Computed values

Compound & Symmetry & System & Theory & Volume [Å3/atom] & experimental value \\
\hline
rock-salt ScN & Fm-3m & - & PW91 & 11.5 & volume 11.46 Å³/atom (diffraction) \\
B2 TiRu & - & - & DFT-r2SCAN & 14.4 & volume 14.42 Å³/atom (diffraction) \\
TaZrC2 & P-4m2 & - & DFT-PBE & 15.2 & - \\
ZrHSe & R-3m & - & DFT-r2SCAN & 17.5 & - \\
Si3P4 & P63/m & - & PET-OMAD-S (machine-learned potential) & 21.2 & - \\
321 phase Nb3CAs2 & - & - & r2SCAN+rVV10 & 15.3 & - \\
Li2Ta3WO12 & Cmm2 & - & DFT-r2SCAN & 11.4 & - \\
KOsSbO6 & Imma & - & DFT-r2SCAN & 14.6 & - \\
BaLuF5 & P4/nbm & - & DFT-r2SCAN & 13.8 & - \\
beta-SrBr2 & - & - & DFT (LDA) & 31.0 & SrBr2 (P4/n): volume 32.22 Å³/atom (diffraction) \\
Rb3CuZrS4 & P2_1 & - & DFT-r2SCAN & 30.8 & - \\
Zn2NiF6 & P-31m & - & r2SCAN+rVV10 & 10.9 & - \\
CoO2H & Pnnm & - & DFT-PBE & 7.0 & CoO2H (P63/mmc): volume 7.77 Å³/atom (diffraction) \\
Cu3Au-type TiPt3 & - & - & DFT-PBE & 15.4 & volume 14.80 Å³/atom (diffraction) \\
α-quartz SiO2 & - & (0001) in-plane biaxial strain of +1.2% & DFT-PBE & 13.3 & unstrained SiO2 (P3221): volume 12.56 Å³/atom (298 K, diffraction) \\
Mg4H5F3 & Imm2 & - & DFT-PBEsol & 10.4 & - \\
TcMn6Ir6 & P4/m & - & DFT-r2SCAN & 13.7 & - \\
hcp Ag & - & - & vdW-DF-C09 & 16.9 & volume 17.81 Å³/atom (diffraction) \\
LaYO3 & P3m1 & - & DFT-PBEsol & 14.6 & - \\
2H-SnS2 & P-3m1 & -0.75% uniaxial strain along [1-100] & SevenNet-l3i5+D3(BJ) (machine-learned potential) & 22.5 & - \\
Cs3Sb & Pm-3m & - & DFT-r2SCAN & 50.5 & - \\
Ta2Cu3Ga & P6_3/mmc & - & DFT-PBE & 14.2 & - \\
HfMoN2 & P-6m2 & - & DFT (LDA) & 10.4 & - \\
BiNbSe2Br5 & F222 & - & r2SCAN+D4 & 32.2 & - \\